{"formula": "Cs2LiNbTe4", "sg": "Fddd", "xc": "r2SCAN+rVV10", "average volume per atom [Å³/atom]": 40.6}
{"formula": "SnPb5Se3TeS2", "sg": "Cm", "xc": "GGA-PBEsol", "average volume per atom [Å³/atom]": 27.9}
{"formula": "strontium copper germanide (Sr2Cu3Ge)", "sg": "Fmmm", "xc": "r²SCAN", "average volume per atom [Å³/atom]": 22.7}
{"formula": "yttrium protactinium vanadium oxide (YPaV2O8)", "sg": "I-4m2", "xc": "r²SCAN", "average volume per atom [Å³/atom]": 13.5}
{"formula": "actinium silver chromium oxide (AcAgCr2O8)", "sg": "P-3m1", "xc": "r²SCAN", "average volume per atom [Å³/atom]": 16.5}
{"formula": "intermetallic TaRh2", "sg": "Cmmm", "case": "biaxially strained by +1.6% in the (001) plane", "xc": "HSE", "average volume per atom [Å³/atom]": 15.0}
{"formula": "TiRhAgAl", "sg": "I-4m2", "xc": "r2SCAN-L", "average volume per atom [Å³/atom]": 15.4}
{"formula": "intermetallic PtNi4", "sg": "I4/m", "xc": "PET-OMat-S (machine-learned potential)", "average volume per atom [Å³/atom]": 11.8}
{"formula": "hafnium iridium silicide (Hf3Ir4Si4)", "sg": "Immm", "xc": "DFT-LDA", "average volume per atom [Å³/atom]": 15.1}
{"formula": "radium strontium titanium oxide (RaSr4Ti5O15)", "sg": "P4/mmm", "xc": "r²SCAN", "average volume per atom [Å³/atom]": 12.2}
{"formula": "Ga7N5As2", "sg": "R3m", "xc": "GGA-PBEsol", "average volume per atom [Å³/atom]": 14.3}
{"formula": "cadmium antimonide (CdSb2)", "sg": "P-3m1", "xc": "PET-OMat-S (machine-learned potential)", "average volume per atom [Å³/atom]": 29.6}
{"formula": "rubidium gold bromide (Rb2AuBr)", "sg": "R-3m", "xc": "r²SCAN", "average volume per atom [Å³/atom]": 41.9}
{"formula": "CaInGe", "sg": "P3m1", "xc": "PET-OMAD-S (machine-learned potential)", "average volume per atom [Å³/atom]": 25.2}
{"formula": "ordered Sr0.75Ca0.25S", "sg": "Cmmm", "xc": "DFT-LDA", "average volume per atom [Å³/atom]": 24.8}
{"formula": "intermetallic La6AgAu3", "sg": "P21/m", "xc": "r²SCAN", "average volume per atom [Å³/atom]": 29.6}
{"formula": "SrSnZr2O6", "sg": "R3", "case": "at 8 GPa", "xc": "PET-OMAD-S (machine-learned potential)", "average volume per atom [Å³/atom]": 13.2}
{"formula": "holmium tungsten boride (HoWB4)", "sg": "Pbam", "xc": "r²SCAN", "average volume per atom [Å³/atom]": 10.5}
{"formula": "Ti4CN3", "sg": "P2/c", "xc": "r²SCAN", "average volume per atom [Å³/atom]": 9.6}
{"formula": "intermetallic Nb2IrZn", "sg": "Pmmm", "xc": "r²SCAN", "average volume per atom [Å³/atom]": 15.8}
{"formula": "silver bismuth telluride (AgBi5Te2)", "sg": "R3m", "xc": "r2SCAN+rVV10", "average volume per atom [Å³/atom]": 34.3}
{"formula": "yttrium aluminum germanide (Y3Al2Ge4)", "sg": "P-1", "xc": "r²SCAN", "average volume per atom [Å³/atom]": 20.8}
{"formula": "intermetallic Ni3AuCu2Sn2", "sg": "Amm2", "xc": "r²SCAN", "average volume per atom [Å³/atom]": 14.1}
{"formula": "Sn2GeSi5", "sg": "Cmm2", "xc": "GGA-PBEsol", "average volume per atom [Å³/atom]": 23.6}
{"formula": "intermetallic YSc4Ru5", "sg": "P4/mmm", "xc": "r²SCAN", "average volume per atom [Å³/atom]": 16.9}
{"formula": "ordered AlP0.5As0.5", "sg": "P3m1", "case": "+3% uniaxial deformation along [0001]", "xc": "GGA-PBEsol", "average volume per atom [Å³/atom]": 22.0}
{"formula": "indium arsenide (InAs)", "sg": "Pa-3", "xc": "WC", "average volume per atom [Å³/atom]": 26.1, "lab value": "InAs (F-43m): volume = 27.79 Å³/atom (diffraction)"}
{"formula": "Er", "sg": "P63/mmc", "xc": "BEEF-vdW", "average volume per atom [Å³/atom]": 30.7, "lab value": "volume = 30.64 Å³/atom (diffraction)"}
{"formula": "KHS", "sg": "I4mm", "xc": "DFT-LDA", "average volume per atom [Å³/atom]": 22.3}
{"formula": "Sc4Ir7As6", "sg": "Im-3m", "xc": "r²SCAN", "average volume per atom [Å³/atom]": 16.1}
{"formula": "SnZrSeS3", "sg": "Pmn21", "xc": "r2SCAN+rVV10", "average volume per atom [Å³/atom]": 24.1}
{"formula": "Hg3S2Se", "sg": "Immm", "xc": "vdW-DF3-opt2", "average volume per atom [Å³/atom]": 22.0}